r2SCAN+U run on Li2NiMnTi2O8 [C2/m] finished: largest atomic moment = 2.63 μB, magnetisation = 0.00 T, lead of parallel spins over the best other order = -22 meV per magnetic atom
r2SCAN meta-GGA run on U₂ErO₂S₃ [I4/mmm, no. 139] (remark: 4f levels left out) finished: energy above hull = 0.0 meV/atom, density = 8.30 g/cm³, net moment without 4f moments = 4.89 μB per formula unit
r2SCAN+rVV10 run on NpCu₂Rb₂Te₄ [C2/m, no. 12] finished: sizes of spin moments (with spin-orbit coupling, Np) = 3.19 μB
LAK run on antifluorite K₂S, on the r2SCAN+rVV10 structure finished: calculated band gap = 2.76 eV
r2SCAN with HSE06 band edges run on LiGeBO₄ [I-4, no. 82], Be_{B} defect, in the growth that favours it most (remark: further charges may be stable) finished: formation energy with Fermi level in mid gap = 0.74 eV
r2SCAN+rVV10 run on Mg3CdS4 [Pm-3m] finished: density = 3.58 g/cm³, energy above competing phases = 36 meV/atom, cohesive energy = 3.81 eV/atom
r2SCAN with HSE06 band edges run on Ho₂Si₄CN₆ [P2₁/c, no. 14], Sm_{Ho} defect, site 4e at 0.17 0.07 0.91, in the growth that favours it most (remark: Its formation energy is below zero at every Fermi level, so either the crystal takes up this defect in bulk, or a competing phase that would limit it isn't listed) finished: formation energy with Fermi level in mid gap = -0.19 eV
PBEsol+DMFT at 600 K with a fixed double counting, paramagnetic run on WTi₃ [P2₁/m, no. 11] finished: paramagnet's gap by DMFT = 0.0 eV, mass enhancement by DMFT = 1.17, electronic heat capacity coefficient γ by DMFT, per formula unit = 17.5 mJ/(mol K²), largest instantaneous local moment along one axis by DMFT = 1.66 μB, paramagnet's largest lasting local moment along one axis by DMFT = 0.20 μB
r2SCAN+rVV10 run on BiPtBa [P-6m2, no. 187] finished: wavelength (dip in reflectance) = 430 nm, reflectance (dip in reflectance) = 24 %
r2SCAN meta-GGA run on AuAgSe₂ [C2/m, no. 12] finished: reflectance (450 nm) = 42 %, reflectance (550 nm) = 44 %, reflectance (633 nm) = 47 %, reflectance (650 nm) = 48 %
r2SCAN meta-GGA run on Zn₂Au₄AgMg [R-3m, no. 166] finished: volume = 16.5 Å³/atom
r2SCAN meta-GGA run on LaWO3 [Pnma], (021) surface finished: surface energy = 1.31 J/m2
r2SCAN+rVV10 run on Cu₂AgAsTe₄ [I-42m, no. 121], (103) slab finished: surface energy = 0.42 J/m2
HISS run on V₂HfSi₆ [C222, no. 21] finished: volume = 13.4 Å³/atom
HSE06 hybrid DFT run on AgCuGa2Te2Se2 [C2], Sr on Ag's site finished: transition level above valence band (+1/0) = 1.19 eV, transition level below conduction band (+1/0) = 0.00 eV
r2SCAN meta-GGA run on UInBa₂S₆ [P2₁/c, no. 14] finished: calculated band gap = 1.10 eV
r2SCAN+rVV10 run on C₂HCsN₈ [Pc, no. 7] finished: energy above hull = 217 meV/atom, cohesive energy = 4.73 eV/atom, density = 2.80 g/cm³
r2SCAN meta-GGA run on CaVRh2 [P4/mmm] finished: site moments (V) = 0.64 μB
r2SCAN meta-GGA run on chalcopyrite SnCdP₂ [I-42d, no. 122] finished: volume = 25.5 Å³/atom
HSE06 hybrid DFT run on ZrRb₂Cl₄Br₂ [I4/m, no. 87] finished: calculated smallest direct gap = 4.592 eV [experimental value: ZrRb2Cl4Br2 (alloy, Fm-3m): optical gap 3.78 eV (optical band gap)]
r2SCAN meta-GGA run on W₁₋ₓMoₓ (x = 0.75) [Im-3m, no. 229], random solid solution finished: mixing energy = -0.6 meV/atom, interaction parameter = -0.003 eV per shared site, density = 12.46 g/cm³, volume above Vegard's law = 0.0 %
r2SCAN meta-GGA run on Sc₆As₃PS₂ [C2/m, no. 12] finished: lattice constant a = 16.53 Å, lattice constant b = 3.793 Å, lattice constant c = 7.590 Å
HSE06 hybrid DFT run on α-LaS₂ [P2₁/c, no. 14], (001) slab, terminated by LaS over S, from the bulk band edges finished: surface electron affinity = 3.36 eV
r2SCAN with HSE06 band edges run on Mg on Ge(111) finished: electron barrier = 0.53 eV, hole barrier = 0.13 eV
r2SCAN meta-GGA run on AlCo₄CuSe₈ [F-43m, no. 216] finished: energy above hull = 16 meV/atom, cohesive energy = 3.78 eV/atom, density = 6.23 g/cm³
r2SCAN meta-GGA run on Y2Co7 [R-3m], (10-11) surface, ending in Co over Y finished: work function = 3.61 eV
r2SCAN+rVV10 run on CrSc₃C₄ [Immm, no. 71] finished: bulk modulus = 177 GPa
r2SCAN meta-GGA run on Sn₂PdTi₈ [C2/m, no. 12] finished: states at Fermi level with spin-orbit coupling = 0.86 per eV per atom
r2SCAN+rVV10 shifted to the HSE06 gap run on Cs4PoO4 [P-1] finished: onset of direct absorption at 1 per μm = 3.28 eV, calculated onset above band gap = 0.03 eV, onset of direct absorption at 10 per μm = 3.76 eV, direct absorption at 589 nm = 0.00 per μm, efficiency of an ideal solar cell 0.5 μm thick by direct absorption = 2.3 %
r2SCAN meta-GGA run on AlCa₂Ba [P4/mmm, no. 123] finished: formation energy = -0.07 eV/atom
DFT-LDA run on Nb5Mn4Ni [P4/mmm] finished: density of states within about 0.2 eV of the Fermi level = 0.701 states/eV per atom
r2SCAN+U run on Cs2Np3O8(SeO3)2 [P-1] finished: nearest neighbours (Se–O) = 1.69 Å, nearest neighbours (Np–O) = 1.77 Å, nearest neighbours (Cs–O) = 3.02 Å